At the DFT (r2SCAN) level, AlO(OH) [Cmc2<sub>1</sub>, no. 36] shows a formation energy of -2.49 eV per atom. When it is measured, the formation enthalpy is -995.3 kJ/mol (powder, high-temperature oxide-melt calorimetry).

At the DFT (r2SCAN) level, TaV<sub>4</sub>B<sub>4</sub> [I4/mmm, no. 139] shows a formation energy of -0.68 eV per atom.